Computed values

According to r²SCAN+SOC, holes in Ba2CaWO6 (Fm-3m) has an absolute Seebeck coefficient S(T = 300 K) at doping level N = 1e+18 cm⁻³ of 762 μV/K, an absolute Seebeck coefficient S(T = 300 K) at doping level N = 1e+19 cm⁻³ of 564 μV/K, an absolute Seebeck coefficient S(T = 300 K) at doping level N = 1e+20 cm⁻³ of 367 μV/K and an absolute Seebeck coefficient S(T = 300 K) at doping level N = 1e+21 cm⁻³ of 178 μV/K.

According to HSE06, the vacancy-Ca pair (v(Al)–Ca(La)) in rhombohedral AlLaO3 (remark: a level of Ca_La–v_Al may be missing) has a total magnetic moment in charge state -4 of 0 Bohr magnetons.

According to r²SCAN, Au2GeLaSi (I4mm) has a worst-axis resistivity scaling figure of merit ρ0 × λ of 18.2 ×10⁻¹⁶ Ω m².

According to r²SCAN, Ge3Ir4La2Mn (P-4m2) has a N(EF) including spin-orbit coupling of 0.55 per eV per atom.

According to r²SCAN, MnNbTaW (P4mm) has a Mn 3d orbital occupancy per atom of 5.9 and an occupied Mn 3d band center relative to the Fermi level of -1.69 eV.

According to r²SCAN+rVV10, PbCPH6Cl3 (Pm) has an energy above hull (E_hull) of 10 meV/atom, an energy of cohesion of 3.29 eV atom⁻¹, a density of 3.16 g/cm^3 and a formation energy per atom including spin-orbit coupling of -0.570 eV atom⁻¹.

At the r²SCAN level, AlO3Y (R-3c) shows a Fröhlich polaron constant α of conduction electrons of 3.73, a binding energy of the electron polaron of 257 meV, an electron effective mass including polaronic renormalisation of 2.8 m_e, a hole Fröhlich parameter αh of 3.84, an E_bind of the hole polaron of 270 meV and an average LO phonon energy of 65 meV.

Experiment gives O4TaY (C2/c) a formation enthalpy of -2067 kJ/mol, or -3.571 eV/atom (powder, 298 K, oxide melt solution calorimetry). According to r²SCAN, M-O4TaY has an E_f of -3.56 eV atom⁻¹.

According to r²SCAN+rVV10+SOC, Br3CsSr (Pnma) has an atomic volume of 37.5 Å³ per atom.

According to the study of doping limits (r²SCAN, against HSE06's band edges), LiMg3Ga3Te8 (P-4) has a p-type Fermi level limit above Ev of 0.81 eV, an n-type doping limit below the conduction band minimum of 0.88 eV and a lower of the n-type and p-type doping limits of 0.81 eV.

At the r²SCAN level, Al2CoRu (P4/mmm) shows a zz component of the Co electric-field-gradient tensor in its principal axis system of 1.98 ×10²¹ V/m², an electric field gradient asymmetry η at the cobalt nucleus of 0.90, an absolute value of eQV_zz/h at the cobalt nucleus of 20.1 MHz, a highest ν_NQR(Co) of 3.93 MHz, a zz component of the Ru electric-field-gradient tensor in its principal axis system of -1.09 ×10²¹ V/m² and an electric field gradient asymmetry η at the ruthenium nucleus of 0.93.

According to r²SCAN, SrY3Zn4 (P4/mmm) has an E_f of -0.29 eV atom⁻¹.

At the PBE0 level, Be on Al's site next to Y on Al's site in wurtzite AlN (P63mc) shows an association energy ((Be(Al)–Y(Al)) (q = 0) from Be(Al) (q = 0) + Y(Al) (q = 0), energy cost of separating the pair) of 0.28 eV and an association energy ((Be(Al)–Y(Al)) (q = -1) from Be(Al) (q = -1) + Y(Al) (q = 0), energy cost of separating the pair) of 0.17 eV.

At the PET-OMat-S (machine-learned potential) level, AsCsN2 (Fd-3m) shows an E_f of 0.31 eV atom⁻¹.

At the vdW-DF2 level, Ti2Pt2Au2InAl (P-4m2) shows a mean density of states in a window of roughly ±0.2 eV centred on EF of 0.659 states/eV per atom.

At the r²SCAN level, Co9Nb2W (P4/mmm) shows an ωp of 3.57 eV, a vF,rms of 3.55 ×10⁵ m/s, a ρ0 × λ of 16.3 ×10⁻¹⁶ Ω m², a ħω_p,min of 3.20 eV, a Drude plasma energy (maximum over directions) of 3.74 eV and a ρ × λ (best axis) of 14.3 ×10⁻¹⁶ Ω m².